Q: What does HSE06 + spin-orbit coupling give for the AlSb0.5625As0.4375–Al0.25In0.75As heterointerface, strained to AlSb0.5625As0.4375 (001)?
A: The CBM of Al0.25In0.75As relative to AlSb0.5625As0.4375 is -0.768 eV, the VBM of AlSb0.5625As0.4375 relative to Al0.25In0.75As is 0.115 eV, the calculated Eg(AlAs0.4375Sb0.5625) is 1.52 eV and the calculated Eg(In0.75Al0.25As) is 0.862 eV.

Q: What does r2SCAN + spin-orbit coupling give for Sn3GeO8 (space group Immm)?
A: The undoped conductivity σ along lattice vector a divided by scattering time τ at 900 K is 9.5e-05 ×10¹⁸ per Ω m s, the relaxation-time-normalized electrical conductivity of the undoped crystal parallel to the b axis at 900 K is 8.5e-05 ×10¹⁸ per Ω m s and the undoped electrical conductivity over relaxation time along the c axis at 900 K is 8e-05 ×10¹⁸ per Ω m s.

Q: What does DFT-r2SCAN give for ScPdAuZn (space group F-43m)?
A: The absorption cross section per unit volume of a small sphere in water from 400 to 700 nm is 31 μm²/μm³ and the absorption cross section per unit volume of a small sphere in water from 700 to 1350 nm is 2.2 μm²/μm³.

Q: What does DFT-r2SCAN give for PaCl4 (space group I41/amd)?
A: The cell volume per atom is 26.7 Å³ per atom.
Measurements on it find a volume of 26.25 Å³/atom (diffraction).

Task: estimate the DFT-r2SCAN result for TlIrF6 (space group R-3m).
Answer: electron effective mass m* 11.00 m0

Task: estimate the r2SCAN with HSE06 band edges result for a Si dopant on a B site (Si_B) in Ba2MgB6O12 (space group R-3) (at the chemical potential limit most favorable to the defect).
Answer: defect formation energy at mid-gap 2.15 eV

Task: estimate the DFT-r2SCAN result for Ba9Hf7O21 (space group P4/mmm).
Answer: cell volume per atom 16.1 Å³ per atom

Task: estimate the r2SCAN+rVV10 result for Sn3Te2Se (space group C2/c).
Answer: C44 48.1 GPa, C55 48.6 GPa, C66 30.9 GPa, C15 -23.5 GPa, C25 23.5 GPa and C35 -0.8 GPa

Task: estimate the r2SCAN+U result for NiFeO(PO4) (space group Pnma) (absolute temperature 600 K).
Answer: frequency at which the normalised accumulated lattice thermal conductivity for 100 nm crystallites reaches 50% 79 cm^-1 and frequency at which the normalised accumulated lattice thermal conductivity for 100 nm crystallites reaches 90% 287 cm^-1

Q: What does DFT-r2SCAN give for MoMn2Pd9 (space group P4/mmm)?
A: The PDOS(EF) of molybdenum 4d orbitals per eV per atom of Mo is 1.39, the PDOS(EF) of manganese 3d orbitals per eV per atom of Mn is 0.16 and the PDOS(EF) of palladium 4d orbitals per eV per atom of Pd is 0.49.

Q: What does DFT-r2SCAN give for Pd2AsO6 (space group P42/mnm)?
A: The Vzz at the As nucleus is -2.44 ×10²¹ V/m², the asymmetry parameter η of the As EFG tensor is 0.19, the magnitude of the As quadrupole coupling constant is 18.4 MHz and the As NQR frequency ν_NQR (highest line) is 9.25 MHz.

Q: What does DFT-r2SCAN give for Nd4MnOSe6 (space group P63mc)?
A: The formation energy from the elements is -2.21 eV atom⁻¹.

Task: estimate the PBE0 result for the Zn-Ge pair (Zn_In–Ge_In) in cubic In2O3.
Answer: pair binding energy for (Ge_In–Zn_In)^{+1} formed from Ge_In^{+1} + Zn_In^{0} (positive if bound) 0.21 eV and pair binding energy for (Ge_In–Zn_In)^{0} formed from Ge_In^{+1} + Zn_In^{-1} (positive if bound) 0.49 eV

Task: estimate the r2SCAN + spin-orbit coupling result for holes in Hg2CdO2(SO4) (space group P-1).
Answer: thermopower S with 1e+18 carriers/cm³ at 600 K 676 μV K⁻¹, thermopower S with 1e+19 carriers/cm³ at 600 K 478 μV K⁻¹, thermopower S with 1e+20 carriers/cm³ at 600 K 282 μV K⁻¹ and thermopower S with 1e+21 carriers/cm³ at 600 K 98 μV K⁻¹

Q: What does DFT-HSE06 give for TmCuSn (space group P63/mmc)?
A: The σ/τ (undoped, 300 K) is 270 ×10¹⁸ per Ω m s, the σ/τ (undoped, 600 K) is 270 ×10¹⁸ per Ω m s and the σ/τ (undoped, 900 K) is 270 ×10¹⁸ per Ω m s.

Task: estimate the DFT-r2SCAN result for VFe2Pd9 (space group P4/mmm).
Answer: PDOS(EF) of vanadium 3d orbitals per eV per atom of V 1.40, PDOS(EF) of iron 3d orbitals per eV per atom of Fe 0.30 and PDOS(EF) of palladium 4d orbitals per eV per atom of Pd 0.46

Task: estimate the DFT-r2SCAN result for the (112) face of BaPd2InSn (space group P4/nmm).
Answer: surface energy per unit area 0.76 J m-2

Task: estimate the r2SCAN+rVV10 with HSE06 band edges result for Ni2Si(001) [Pnma] on In2O3(110) [Ia-3] (remark: this method failed a lab check: a barrier's change between two metals on one substrate).
Answer: Schottky barrier to the conduction band -0.66 eV and Schottky barrier to the valence band 3.26 eV

Task: estimate the DFT-HSE06 result for a Hf dopant on a Ta site (Hf_Ta) in glassy TaO (atomic ratio Ta:O = 28.6:71.4) (remark: this method missed its lab check; a learned potential made the glass).
Answer: trap level σ over sites (vertical transition 0 → -1, energies from Ev) 0.33 eV

Q: What does DFT (LDA) give for Y3IrZn2Al3 (space group P-62m)?
A: The density of electronic states g(E) within roughly 0.2 eV on either side of the Fermi level is 0.927 states/eV per atom.

Q: What does DD-RSH-CAM give for a S interstitial (S_i) in RbSbS2 (space group P-1)?
A: The charge-state transition level (+2/0) referenced to the VBM is 1.03 eV, the charge-state transition level (+2/0) under the CBM is 2.23 eV, the charge-state transition level (0/-2) referenced to the VBM is 2.20 eV and the charge-state transition level (0/-2) under the CBM is 1.07 eV.

Q: What does r2SCAN+rVV10 and HSE06 give for Sr2MnAs2 (space group Cmc21)?
A: The ωLO,max is 245 cm^-1.

Q: What does r2SCAN+U and HSE06 give for RbNiCl3 (space group P63/mmc)?
A: The electronic dielectric constant is 2.90, the ionic permittivity is 5.21, the refractive index is 1.70, the optical anisotropy Δn is 0.090, the sub-bandgap reflectance is 0.067 and the electronic polarizability αe is 11.6 Å³ per formula unit.
Experiment gives RbNiCl3 (P63/mmc) a refractive index of 1.693 (at 589 nm, in the basal plane, grain immersion in white light).

Task: estimate the r2SCAN + spin-orbit coupling result for Cs2RbBr3 (space group Immm).
Answer: hole-band spin splitting 0.00 meV, α (VB spin splitting) 0.00 eV Å, spin-orbit-induced spin splitting in the conduction band 0.00 meV and spin-splitting strength α in the conduction band 0.00 eV Å